We ran r2SCAN on Li2CuAl2 in R-3m, rhombohedral and found that its unscreened Drude ħω_p is 6.51 eV, its lowest principal unscreened plasma frequency is 5.94 eV, its lowest plasmon energy ħω_pl is 14.47 eV, its solar absorptance at zero transmittance is 41 %, its visible transmittance T_vis at a film thickness of 10 nm is 16 % and its hyperbolic window width is 0.00 eV.

We ran r2SCAN+U+rVV10 on NH4WCl6 in C2/c (remark: has imaginary modes) and found that its wavenumber of the most imaginary phonon mode is -189 cm^-1, its highest phonon frequency ω_max is 3460 cm^-1 and its maximum longitudinal phonon frequency at the Gamma point is 3460 cm^-1.

When ScCuAu4Zn2 in R-3m is calculated with r2SCAN, the magnitude of e²qQ/h at the Cu site is 2.78 MHz, the highest nuclear quadrupole resonance frequency of copper is 1.39 MHz, the electric field gradient V_zz at Zn is 1.27 ×10²¹ V/m², the EFG asymmetry parameter η at the Zn site is 0.00, the magnitude of e²qQ/h at the Zn site is 3.75 MHz and the highest nuclear quadrupole resonance frequency of zinc is 1.12 MHz.

We ran r2SCAN+rVV10 on La4B4Br5 in C2/m, monoclinic and found that its unscreened Drude ħω_p is 1.68 eV, its lowest principal unscreened plasma frequency is 0.11 eV, its lowest plasmon energy ħω_pl is 1.61 eV, its spectral width of the transmission window above the plasmon is 0.00 eV, its solar absorptance at zero transmittance is 70 % and its visible transmittance T_vis at a film thickness of 10 nm is 55 %.

When ZrF2 in R3m, rhombohedral is calculated with PET-MAD-S 1.6+D3(BJ) (machine-learned potential), the volume per atom is 14.1 A^3/atom.

We ran HSE06 on Be4SO3 in Amm2, orthorhombic (+2% (001) biaxial strain) and found that its calculated E_g is 4.32 eV.

When the 121Sb Mössbauer resonance in BaCuSb in I41md, tetragonal is calculated with r2SCAN+rVV10, the Sb Mössbauer shift δ (w.r.t. InSb) is 1.66 mm/s, the quadrupole coupling eQV_zz at the Sb site is 7.09 mm/s, the electric field gradient V_zz at Sb is -16.2 ×10²¹ V/m² and the EFG asymmetry parameter η at the Sb site is 0.10.

We ran PBEsol on MgPdInSn in P3m1, trigonal and found that its calculated E_g is 0.00 eV.

We ran PET-MAD-S 1.6 (machine-learned potential) on LuAl2GaN4 in Pmm2 and found that its B_0 is 180 GPa.

When LaFe2Ge2 in I4/mmm, tetragonal is calculated with HSE06, the lowest zone-center optical phonon frequency (negative if imaginary) is 105.8 cm^-1.

We ran r2SCAN+rVV10 on CsAs4O6I in P6/mmm, hexagonal and found that its rms thermal displacement of Cs atoms parallel to c at 298 K is 0.136 Å, its √⟨u_⊥c²⟩ of Cs at 298 K is 0.129 Å, its rms thermal displacement of As atoms parallel to c at 298 K is 0.118 Å, its √⟨u_⊥c²⟩ of As at 298 K is 0.084 Å, its rms thermal displacement of O atoms parallel to c at 298 K is 0.133 Å and its √⟨u_⊥c²⟩ of O at 298 K is 0.100 Å.

We ran r2SCAN on Sc6Rh5 in Immm, orthorhombic and found that its crystal density is 6.64 g cm⁻³, its E_compound − E_competing phases is 30 meV atom⁻¹, its cohesion energy is 5.62 eV per atom and its electronic DOS g(E_F) is 0.48 per eV per atom.

We ran r2SCAN on TaPd2Cu in I4/mmm, tetragonal and found that its magnitude of e²qQ/h at the Pd site is 34.2 MHz, its highest nuclear quadrupole resonance frequency of palladium is 10.3 MHz, its electric field gradient V_zz at Cu is -1.10 ×10²¹ V/m², its EFG asymmetry parameter η at the Cu site is 0.00, its magnitude of e²qQ/h at the Cu site is 5.88 MHz and its highest nuclear quadrupole resonance frequency of copper is 2.94 MHz.

We ran r2SCAN on Mn3Co4Ge in I4/mmm, tetragonal and found that its Mn 3d partial density of states at the Fermi level per eV per Mn atom is 0.68, its Co 3d partial density of states at the Fermi level per eV per Co atom is 0.62, its Ge 4s partial density of states at the Fermi level per eV per Ge atom is 0.034 and its Ge 4p partial density of states at the Fermi level per eV per Ge atom is 0.11.

We ran HSE06 on Br_{i} in RbTi2Br9 in P2/c, monoclinic and found that its (+/0) charge transition level above the VBM is 1.86 eV, its (+/0) charge transition level below the CBM is 0.83 eV, its (0/-) charge transition level above the VBM is 2.08 eV and its (0/-) charge transition level below the CBM is 0.62 eV.

We ran r2SCAN on CuAsO4 in I41md, tetragonal and found that its magnetization M is 0.00 Bohr magnetons per atom.

We ran r2SCAN on a ScTaO4 gate dielectric on GaN (remark: a learned potential made the glass) and found that its volumetric mass density of the gate dielectric is 5.61 g cm⁻³ and its ε_∞ of the gate dielectric is 3.88.

We ran r2SCAN on Y3MgAg4 in P4/mmm, tetragonal and found that its DOS at the Fermi level is 0.67 per eV per atom.

We ran r2SCAN+rVV10 on ordered CsI0.375Br0.625 in R-3m, rhombohedral and found that its conduction-band effective mass parallel to the ab plane is 0.38 m₀ and its electron effective mass along the c axis is 0.37 m₀.

We ran PBEsol+SOC on FePd2Cu in P4/mmm, tetragonal (uniaxial strain ∥ [001]: +1.5%) and found that its magnetization M is 0.88 Bohr magnetons per atom.

When alpha-V2O5 is calculated with DD-r2SCANH, the calculated E_g is 3.73 eV. Experiment gives V2O5 (Pmmn) an optical gap of 2.3 eV (orthorhombic layered (Pmmn), single crystal, 300 K, transmission EELS).

When L12 TiAl3 in Pm-3m is calculated with HSEsol, the lowest zone-center optical phonon frequency (negative if imaginary) is 275.2 cm^-1.

When the (100) Ti3In surface in Pmmn, orthorhombic (film thickness 11.8 Å) is calculated with MS-PBEl (remark: doubtful: it includes the strain energy of another functional's geometry), the surface energy σ is 1.76 J m-2.

When TiMo2Ru3 in P4/mmm, tetragonal is calculated with WC, the density of states N(E) averaged over approximately E_F ± 0.2 eV is 0.857 states/eV per atom.

We ran r2SCAN+rVV10 on the 193Ir Mössbauer spectrum of RuIrBi6 in C2/m and found that its Ir isomer shift relative to Ir metal is -0.63 mm/s.

We ran r2SCAN+rVV10 on Sc2CuSi in I41md and found that its mean E_vac for a set of vacancies is 2.04 eV.

We ran r2SCAN+rVV10 on ordered Cs1.5K0.5CdCl4 in P-3m1, trigonal and found that its electron effective mass is 0.50 m₀.

We ran r2SCAN+rVV10 on C13H10ClNO in P21 and found that its number of electrons in occupied 2p states per N atom is 3.8, its occupied N 2p band centre relative to the VBM is -5.49 eV, its number of electrons in occupied 3p states per Cl atom is 5.1 and its occupied Cl 3p band centre relative to the VBM is -3.09 eV.

When Ba4AuSn in C2/c is calculated with r2SCAN, the ρ × λ (worst axis) is 140 ×10⁻¹⁶ Ω m².

We ran PBEsol on Cs2NH5 in Cm, monoclinic and found that its θ_D from the mean sound velocity is 140.6 K.

We ran r2SCAN on Ga3Ge2 in C2/m and found that its crystal density is 5.64 g cm⁻³, its E_compound − E_competing phases is 34 meV atom⁻¹, its cohesion energy is 3.22 eV per atom and its electronic DOS g(E_F) is 0.19 per eV per atom.

We ran r2SCAN on AgInF6 in R-3, rhombohedral and found that its number of electrons in occupied 2p states per F atom is 5.6 and its occupied F 2p band centre relative to the VBM is -2.23 eV.